r²SCAN run on trigonal Zr7C3S6 (P-31m, #162) finished: shear modulus of elasticity = 87 GPa, Young's modulus of elasticity = 210 GPa
r2SCAN+U+rVV10 run on orthorhombic MnTl2Cl3F (Immm, #71) finished: b-axis hole mass mh,b = 3.1 m_e, hole effective mass along the a axis = 3.6 m_e, m*h,∥c = 6.3 m_e
rev-vdW-DF2 run on trigonal Bi2Se2S (P-3c1, #165) finished: sliding barrier ΔE_slide = 0.58 meV/Å^2, interlayer sliding barrier (at the harder gap if there are two) = 0.58 meV/Å^2
WC run on tetragonal barium platinum silicide (BaPtSi3) (I4mm, #107), -4.5% biaxial strain in the (001) plane finished: mean atomic volume = 18.4 Å^3/atom
r2SCAN+rVV10 run on triclinic C14H13F3O5 (P-1, #2) finished: effective electron mass along a direction 9° from [010] = 2.3 m_e, electron effective mass at 2° from the a axis = 6.6 m_e, conduction-band effective mass at 2° from the normal to the (001) plane = 30 m_e
G0W0 with the Wannier-Mott model (from r2SCAN) run on monoclinic barium gallium selenide (BaGa4Se7) (Pc, #7) (remark: with the binding by the Wannier-Mott model) finished: theoretical G0W0+BSE optical gap = 2.98 eV, lowest direct exciton energy (G0W0+BSE) = 2.98 eV; vs measured: band gap 2.73 eV
r²SCAN run on monoclinic Pb2CuB2O6 (P2_1/c, #14) finished: electron mass parallel to the b-axis = 3.8 m_e, electron mass 8° off the c-axis = 6.0 m_e, effective electron mass at 8° to the a* axis = 22 m_e
r²SCAN run on tetragonal Mg-Co-Sn compound Mg2Co2Sn (P4/mbm, #127) (remark: doubtful) finished: C44 = 44.30 GPa, Poisson's ratio (Hill) = 0.338, speed of sound (longitudinal, polycrystalline) = 4.517 km/s, vt (polycrystal) = 2.236 km/s, θD from the mean sound velocity = 290.8 K
r²SCAN run on SrTi2O5 (C2) (remark: signs depend on the cell's orientation) finished: r41 = -1.61 pm/V, r52 = 0.12 pm/V
r2SCAN+rVV10 run on tetragonal As2O3 (P4_2/n, #86) finished: energy spacing of the two uppermost valence bands = 0.00 eV
r²SCAN run on Mg3Ir3Si8 (F-43m), (110) surface, ending in MgSi2 over 2 Ir and 4 Si finished: shift of the outer Si atoms toward the vacuum, relative to the slab midplane = -0.03 Å, shift of the outer Mg atoms toward the vacuum, relative to the slab midplane = -0.11 Å
SevenNet-l3i5 (machine-learned potential) run on tetragonal strontium aluminum niobium oxide (Sr2AlNbO6) (I4/m, #87) (remark: doubtful) finished: lowest zone-center optical phonon frequency (negative if imaginary) = 20.79 cm-1
PBEsol+DMFT run on tetragonal Cr-Rh-Ni-Al compound CrRh4NiAl2 (P4/mmm, #123) finished: max. long-lived d moment (PM state) = 2.870 μB, max. d-shell μ_inst = 3.227 μB
r²SCAN run on tetragonal WBaO4, excess electron self-trapped as a small polaron finished: EST = 1.01 eV, energy level below the conduction band minimum = 2.46 eV, energy cost of the lattice distortion = 1.45 eV, migration barrier = 0.50 eV
r2SCAN+rVV10 run on non-crystalline Nb0.73Bi0.27O2.23 (remark: a learned potential made the glass; this method failed its lab check; its conductivities tend to be low) finished: vibrational thermal conductivity at 100 K in the Allen–Feldman model = 0.337 W m⁻¹ K⁻¹, vibrational thermal conductivity at 150 K in the Allen–Feldman model = 0.458 W m⁻¹ K⁻¹, vibrational thermal conductivity at 200 K in the Allen–Feldman model = 0.546 W m⁻¹ K⁻¹, vibrational thermal conductivity at 250 K in the Allen–Feldman model = 0.610 W m⁻¹ K⁻¹, vibrational thermal conductivity at 400 K in the Allen–Feldman model = 0.719 W m⁻¹ K⁻¹, vibrational thermal conductivity at 500 K in the Allen–Feldman model = 0.754 W m⁻¹ K⁻¹
r²SCAN run on orthorhombic Zr-Ni compound Zr3Ni5 (Cmcm, #63) finished: width of the hyperbolic frequency range = 0.00 eV, interband ε2 averaged over 800–2500 nm = 54
SOGGA11 run on triclinic In4Ca2O7N (P1, #1), middle pair finished: net spin magnetisation per cell = 2 μB, highest spin magnetic moment among all atomic sites = 0.511 μB
r²SCAN run on orthorhombic Nb-Rh-Pt compound Nb6RhPt5 (Immm, #71) finished: ε″ (interband, 0.5 eV) = 24, ε″ (interband, 0.75 eV) = 21, ε″ (interband, 1 eV) = 25, ε″ (interband, 1.25 eV) = 32, ε″ (interband, 1.5 eV) = 40, ε″ (interband, 2 eV) = 34
r2SCAN+rVV10 run on hexagonal cesium indium bromide (Cs3In2Br9) (P6_3/mmc, #194), (10-10) surface, half a plane of Cs termination above Br finished: shift of the outer Cs atoms toward the vacuum, relative to the slab midplane = -0.25 Å
N12 run on MgCu2GeTe4 (I-42m) (remark: doubtful: the gap is so narrow that the bands may be inverted) finished: CBM effective mass = 0.04 m_e
r2SCAN+rVV10 run on monoclinic yttrium scandium indium selenide (YSc2In3Se6) (C2/m, #12), (131) surface, 2 Se termination above YSc2In3Se2 finished: shift of the outer Se atoms toward the vacuum, relative to the slab midplane = -0.10 Å
LDA run on tetragonal platinum aluminum germanide (Pt7AlGe2) (I4/mmm, #139), (100) surface, 6.0 Å film finished: work function Φ = 5.16 eV
PET-MAD-S 1.6 (machine-learned potential) run on monoclinic BiSb2GaTe6 (Cm, #8) (remark: doubtful: it includes the strain energy of another functional's geometry) finished: heat of formation = -0.20 eV atom⁻¹
r²SCAN run on ZrPtZn5 (P4/mmm) finished: absorption cross section per unit volume of a small sphere in water from 400 to 700 nm = 17 μm²/μm³, absorption cross section per unit volume of a small sphere in water from 700 to 1350 nm = 8.1 μm²/μm³
r²SCAN run on Ca2Pd4GeSi (P-3m1) finished: lightness (L*) = 75, CIE 1976 a* coordinate = 9, b* value = 11, CIELAB chroma C* = 14
r2SCAN+rVV10 run on monoclinic barium tin telluride (Ba2SnTe4) (P2_1/c, #14) finished: theoretical direct gap Eg,dir with spin-orbit coupling included = 0.94 eV
r2SCAN+U run on monoclinic CoLi2P4O12 (C2/c, #15) finished: magnetic moment = 0.16 Bohr magnetons per atom
r²SCAN run on hexagonal Ta-Cr compound Ta4Cr3 (P6/mmm, #191) finished: Fermi-level DOS including spin-orbit effects = 0.74 per eV per atom, atomization energy per atom with SOC = 5.73 eV atom⁻¹
DD-PBE0 run on tetragonal CoCsC4O4 (I-4, #82) finished: theoretical largest eigenvalue gap in the neighborhood of the Fermi level = 6.988 eV, theoretical ε(lowest unoccupied) − ε(highest occupied) = 6.988 eV
r²SCAN run on orthorhombic barium yttrium zinc oxide (BaY2ZnO5) (Pnma, #62), (210) surface finished: specific surface energy = 1.19 J/m2
r²SCAN run on orthorhombic Nb-Ni-Pt compound NbNiPt2 (Pmmn, #59) finished: shear modulus of elasticity = 94.9 GPa, Young's modulus of elasticity = 254 GPa, Poisson ratio (ν) = 0.34, D_calc = 15.5 g cm⁻³, incompressibility K = 259 GPa, A^U = 0.42
HSE06 run on monoclinic strontium nitride (SrN6) (P2_1/m, #11), +1% uniaxial strain along [100] finished: energy at which optical absorption first reaches 10 per micrometre = 5.624 eV, reflectance at 589 nm = 10.11 %, refractive index at 589 nm = 1.932, extinction coefficient at 589 nm = 0.000, refractive index at 193 nm = 3.228, extinction coefficient at 193 nm = 1.490